Calculated properties

At the r²SCAN level, CaZn2 [Imma, #74] shows a cell volume per atom of 21 Å³/atom.
At the HSE06@PBE level, B2NP [I-42d, #122] (+1.5% biaxial strain in the (110) plane, other dimensions held) shows a theoretical Eg of 3.3 eV.
At the r²SCAN level, WCr6Pt [Pm-3, #200] shows a magnetic moment of 0.0 Bohr magnetons per atom.
According to GGA-PBE, LaCuZn2 [Cmcm, #63] has a modulus of rigidity of 24 GPa and a Young's modulus of 65 GPa.
At the r²SCAN level, CuMnF6 [Imma] shows a calculated density of 2.95 g/cm³, a decomposition energy (negative if stable) of 40 meV/atom and an atomisation energy per atom of 3.86 eV/atom.
At the GGA-PBE level, CaUIr2Ge6 [P4mm, #99] shows a cell volume per atom of 20 Å³/atom.
According to r²SCAN, K2ZrPd2 [P4/nmm] has a magnetic moment of 0.0 Bohr magnetons per atom.
At the LDA level, LuSi [Cmcm] shows a cell volume per atom of 19 Å³/atom.
According to GGA-PBEsol, NiAs-type SnCu [P63/mmc, #194] has a cell volume per atom of 19 Å³/atom. Experiment gives it a volume of 19.33 Å³/atom (diffraction).
According to r²SCAN, L21 Fe2CoSi has a magnetic moment of 1.6 Bohr magnetons per atom. In experiments on it, the saturation moment per atom is 1.3 μB (polycrystal, 1.8 K, SQUID saturation magnetization).
At the linear response in PBEsol level, RuO2 [P42/mnm, #136] shows an electron-phonon interaction constant λ of 0.93.
According to r²SCAN, B2 YAg(110) surface has a work function Φ of 3.4 eV.